CaZrN2 (R-3m)
functional: hybrid DFT (HSE06)
volume: 13 Å^3/atom

SrCuSCl (P4/nmm, no. 129)
functional: OFR2
direction-averaged hole mass m_h (harmonic mean): 1.407 m_e

AgCu2GaTe4 (I-42m, no. 121)
functional: r2SCAN+rVV10
bulk elastic modulus: 57 GPa

Ni2CuSn (Pmmn, no. 59)
functional: PET-OMat-S (machine-learned potential)
heat of formation: -0.1 eV atom⁻¹

hafnium tin carbide MAX phase
functional: PBE0
bulk elastic modulus: 148 GPa
expt.: bulk modulus 169 GPa (211 MAX phase, hexagonal, powder, 300 K, high-pressure energy-dispersive XRD in DAC)

gamma-tellurium dioxide (P2_12_12_1, no. 19), Te 3d5/2 photoelectron line
functional: hybrid DFT (HSE06)
BE relative to the VBM: 570.94 eV

Pt2Ni3Pb4 (P3m1, no. 156), under an applied pressure of 9 GPa
functional: DFT (LDA)
average DOS within approximately ±0.2 eV of the Fermi level: 0.490 states/eV per atom

ScTiSbO6 (P-31c, no. 163), vacancy on the Ti sublattice
functional: r2SCAN with HSE06 band edges
E(+1/-1) - E_VBM: 1.50 eV
E_CBM - E(+1/-1): 2.94 eV
E(-1/-2) - E_VBM: 1.54 eV
E_CBM - E(-1/-2): 2.90 eV
E(-2/-4) - E_VBM: 2.02 eV
E_CBM - E(-2/-4): 2.42 eV

CaMg2PtAl3Ge2 (Amm2, no. 38)
functional: DFT (r2SCAN)
volume: 18 Å^3/atom

HfZr4 (Immm, no. 71)
functional: rev-vdW-DF2
volume: 23 Å^3/atom

hexagonal Ta2AlC(0001) contact to α-Ge3N4(10-10)
functional: r2SCAN+rVV10 with HSE06 band edges
remark: this method failed a lab check: a barrier's change between two metals on one substrate
φ_Bn: 1.13 eV
φ_Bp: 2.69 eV

RbNdTa2O7 (P4/mmm, no. 123), (102) slab, terminated by half a plane of O over O and O
functional: DFT (r2SCAN)
remark: 4f levels left out
directionally averaged tensile surface stress: 1.7 N/m

Cs2LiAlCl6 (Fm-3m, no. 225), under an applied pressure of 1 GPa
functional: DFT (r2SCAN)
lowest optical-branch frequency at the BZ center (negative for an imaginary mode): 65.15 cm⁻¹
one-third of the trace of the high-frequency dielectric tensor: 2.930
polarization-averaged long-wavelength refractive index: 1.712
n_e − n_o: 0.000

KAgIrF6 (P312, no. 149)
functional: hybrid DFT (HSE06)
calculated energy gap: 2.0 eV

BaMoSbO6 (P312)
functional: r2SCAN+U shifted to the HSE06 gap
calculated onset–gap separation (E_onset − E_gap): 0.25 eV
direct optical absorption onset E_onset at 10 μm⁻¹: 3.40 eV
direct-transition absorption coefficient α(589 nm): 0.00 per μm
ideal PCE at 0.5 μm absorber thickness (direct transitions only): 12.8 %

RaAgPoF (P4/nmm, no. 129)
functional: DFT (r2SCAN)
volume: 28 Å^3/atom

Ni2In3 (P-3m1, no. 164), substitutional Bi impurity at the In site (11-fold site), 1/18 substitution
functional: hybrid DFT (HSE06)
remark: doubtful: the average over energy may be far from the value at the Fermi level itself, and can even change the other way
average DOS within approximately ±0.4 eV of the Fermi level: 0.263 states/eV per atom

Nb2W3C2N3 (P3m1, no. 156)
functional: hybrid DFT (HSE06)
calculated energy gap: 0.0 eV

C26H24Cl2CoN4O8 (P-1, no. 2)
functional: r2SCAN+rVV10
hull distance: 211 meV atom⁻¹
energy of cohesion: 5.04 eV atom⁻¹
mass density: 1.63 g/cc

TiTa3Si2 (Fmm2, no. 42), +0.5% (001) biaxial strain
functional: hybrid DFT (HSE06)
volume: 16 Å^3/atom

LaPdHg (P-62m, no. 189), (10-10) slab, thickness t = 6.7 Å
functional: rev-vdW-DF2
work function φ: 3.2 eV

Rb2TeBr4I2 (I4/m, no. 87), (101) slab, thickness t = 12.7 Å
functional: hybrid DFT (HSE06)
calculated lowest direct band-gap energy E_dir: 2.677 eV

HfZrSi2O8 (I-4), -2.4% biaxial strain in the (001) plane
functional: HSE06+BSE
binding energy of the lowest zero-momentum exciton: 0.903 eV
E_opt (first bright exciton): 5.600 eV
RI at 589 nm (incl. excitons): 2.078

BeZn3SeTe3 (Cm)
functional: DFT (LDA)
direction-averaged hole mass m_h (harmonic mean): 0.270 m_e